Simulation summary

AuPdCa4 (C2/c) was studied in DFT-r2SCAN, where its magnetic moment per atom equals 0.00 μ_B/atom.
Within DFT-r2SCAN, Mg3Rh4Cu (Pmmm) (remark: metallic, and in good metals electrons carry most of the heat) is found to have a bulk-to-shear modulus ratio of 2.14, a longitudinal speed of sound of 5.38 km s⁻¹, a sound velocity vT (shear mode) of 2.89 km s⁻¹, a mean acoustic wave velocity of 3.22 km s⁻¹, a Debye temperature of 397 K and a theoretical minimum κL of 1.1 W m⁻¹ K⁻¹.
AlBe12B6 (C2/m) was studied in DFT-r2SCAN, where its theoretical density equals 2.16 g/cm³, its energy above the convex hull of competing phases equals 97 meV/atom, its energy of cohesion equals 4.50 eV atom⁻¹ and its density of states at the Fermi level equals 0.16 per eV per atom.
Within DFT-r2SCAN, Pd5Te6 (C2/m) is found to have a formation enthalpy of -0.29 eV atom⁻¹.
amorphous W45Al25Hf15Si15 was studied in DFT-r2SCAN (remark: a learned potential made the glass; some cells are partly ordered), where its harmonic specific heat at 500 K equals 0.200 J/g·K and its harmonic specific heat at 600 K equals 0.202 J/g·K.
Pd5AlSb (Pnma) was studied in r²SCAN, with independent particles, where its film extinction coefficient at 365 nm equals 2.40 and its optical constant n of the film at a wavelength of 365 nm equals 1.79.
Within DFT-HSE06, Zr2GeSb3 (P-4m2) is found to have an average DOS within approximately ±0.2 eV of the Fermi level of 0.257 states/eV per atom.
Ga2Ag3Mg2 (Immm) was studied in DFT-r2SCAN, where its 4d-projected local density of states at the Fermi level per eV per silver atom equals 0.042, its 4s-projected local density of states at the Fermi level per eV per gallium atom equals 0.067 and its 4p-projected local density of states at the Fermi level per eV per gallium atom equals 0.45.
MgAgTl2Br5 (Cmc2_1) was studied in r²SCAN+rVV10, where its E_above_hull equals 35 meV/atom, its energy of cohesion equals 2.97 eV atom⁻¹, its theoretical density equals 5.96 g/cm³ and its heat of formation with spin-orbit effects included equals -1.028 eV atom⁻¹.
MgSr3O (Pm-3m) was studied in AM05 (remark: without LO-TO splitting), where its top zone-centre optical mode equals 199 1/cm.
C20H28N4NiO14 (P-1) was studied in r²SCAN+rVV10, where its C11 equals 28.8 GPa, its C12 equals 22.5 GPa, its C13 equals 16.0 GPa, its C22 equals 70.9 GPa, its C23 equals 23.0 GPa and its C33 equals 46.6 GPa.
ordered Cd0.5Zn0.5SiP2 (I-4) was studied in DFT-r2SCAN, where its square of the largest thickness-shear coupling factor k equals 0.1 %, its maximum effective transverse piezoelectric stress constant of a clamped thin film equals 0.09 C m⁻² and its largest energy harvesting figure of merit e31,f²/ε equals 0.1 GPa.
Within DFT-r2SCAN, Mg6NiCu5 (Immm) is found to have a plasma energy of 7.11 eV, an RMS Fermi velocity of 9.38 ×10⁵ m/s, a ρλ of 9.45 ×10⁻¹⁶ Ω m², a lowest Drude plasma frequency of 6.89 eV, a maximum plasma frequency of 7.27 eV and a best-axis ρλ of 9.17 ×10⁻¹⁶ Ω m².
Within DFT-PBEsol, SnK2F6 (P-31m) is found to have a lowest zone-center optical phonon frequency (negative if imaginary) of -31.01 1/cm, a mean electronic dielectric constant ε∞ of 1.988, a polarization-averaged long-wavelength refractive index of 1.410 and an optical anisotropy Δn (ne − no) of -0.004.
Within DFT-r2SCAN, Ga2In3Zn9 (Immm) is found to have an absorption cross section per unit volume of a small sphere in water from 400 to 700 nm of 4.0 μm²/μm³ and an absorption cross section per unit volume of a small sphere in water from 700 to 1350 nm of 0.89 μm²/μm³.
Within DFT-r2SCAN, Ir4NbMg3 (P4/mmm) is found to have an average DOS within approximately ±0.2 eV of the Fermi level of 0.215 states/eV per atom.
Zn2AgLa (Fm-3m) was studied in DFT-r2SCAN, where its unscreened Drude plasma energy equals 3.62 eV, its ħω of the lowest plasmon equals 11.94 eV, its plasmonic figure of merit −ε′/ε″ at 633 nm equals 0.34, its αs (opaque sample) equals 40 %, its T_vis of a 10 nm film equals 26 % and its mean imaginary part of the interband dielectric function from 800 to 2500 nm equals 36.
V_I^0 (site 2 of 2) in AuCsI4O12 (C2) (36-atom cell) was studied in DFT-PBEsol, where its calculated largest energy gap near the Fermi level equals 0.975 eV and its calculated E_gap (HOMO-LUMO) equals 0.975 eV. As measured, undoped AuCsI4O12 (C2) has a band gap of 2.6 eV.
ReCsBr4 (Pbca) was studied in r²SCAN+rVV10, where its E_above_hull equals 52 meV/atom, its energy of cohesion equals 3.45 eV atom⁻¹, its theoretical density equals 5.24 g/cm³ and its heat of formation with spin-orbit effects included equals -0.989 eV atom⁻¹. As measured, ReCsBr4 (Pbca) has a density of 5.11 g/cm³ (single crystal, X-ray density, X-ray diffraction). As measured, Cs2Re2Br8 (phase not stated) has a formation enthalpy of -1171 kJ/mol, or -1.011 eV/atom (from heat of oxidation in aqueous bromate, solution calorimetry).
RbNa2NbO4 (I-42m) was studied in r²SCAN shifted to the HSE06 gap, where its direct absorption onset at α = 1 μm⁻¹ equals 6.34 eV, its calculated absorption edge offset above Eg equals 0.60 eV, its direct absorption onset at α = 10 μm⁻¹ equals 6.79 eV, its direct absorption coefficient at 589 nm equals 0.00 per μm and its η_max of an ideal 0.5 μm thick solar cell (direct transitions only) equals 0.0 %.
Within r²SCAN+U, IrFeKO6 (C2) is found to have a VB1–VB2 splitting in the spin channel of the VBM of 0.22 eV.
Electrons in Li2La2Si3 (Cmcm) was studied in HSE06 + SOC, where its (S²σ/τ)_max at room temperature equals 9.1 ×10¹⁰ W/(m K² s), its (S²σ/τ)_max at T = 600 K equals 16 ×10¹⁰ W/(m K² s) and its (S²σ/τ)_max at T = 900 K equals 15 ×10¹⁰ W/(m K² s).
Within DFT (LDA), SnGa2MgN4 (Amm2) (remark: doubtful: it includes the strain energy of another functional's geometry) is found to have a ΔE vs. I-42m order of 64.42 meV/atom.
Within DFT-r2SCAN, InMg2 (Pmmn) is found to have a colour parameter L* of 93, a redness (a*) of -1, a b* coordinate in CIELAB colour space of -1 and a metric chroma C*ab of 1.
Within DFT-r2SCAN, WNb3C2N2 (P3m1) is found to have a calculated band gap Eg of 0.00 eV.
Within DFT-r2SCAN, Ba6Pt2S (R-3) is found to have a Ba 5p PDOS per atom integrated over occupied states of 6.0, an occupied Ba 5p band center relative to the Fermi level of -14.36 eV, a Pt 5d PDOS per atom integrated over occupied states of 9.5, an occupied Pt 5d band center relative to the Fermi level of -2.96 eV, a S 3p PDOS per atom integrated over occupied states of 5.5 and an occupied S 3p band center relative to the Fermi level of -3.51 eV.
In3Au4Sb (Pmm2) was studied in DFT-r2SCAN, where its calculated band gap with SOC equals 0.00 eV.
a MoTe2/SnSe2 van der Waals heterostructure was studied in r²SCAN+rVV10 (remark: unreliable, as it has next to no gap), where its Eb equals 15.03 meV/Å², its interface spacing equals 3.676 Å and its interface dipole Δ equals -0.204 eV.
Holes in rock-salt AgBr (Fm-3m) was studied in HSE06 + SOC, where its thermopower S with 1e+18 carriers/cm³ at room temperature equals 587 μV/K, its thermopower S with 1e+19 carriers/cm³ at room temperature equals 391 μV/K, its thermopower S with 1e+20 carriers/cm³ at room temperature equals 218 μV/K and its thermopower S with 1e+21 carriers/cm³ at room temperature equals 121 μV/K.
Within DFT-r2SCAN, La18Mn8ZnSb36 (C2) is found to have a V/N of 29.5 Å^3/atom.
Within DFT-HSE06, SrCu2SiSe4 (I222) is found to have a calculated smallest direct gap of 1.31 eV and a calculated band gap with SOC of 1.31 eV.
Within DFT-r2SCAN, ZnCu3Y (I4mm) is found to have a 4d-projected local density of states at the Fermi level per eV per yttrium atom of 0.97, a 3d-projected local density of states at the Fermi level per eV per copper atom of 0.11 and a 3d-projected local density of states at the Fermi level per eV per zinc atom of 0.011.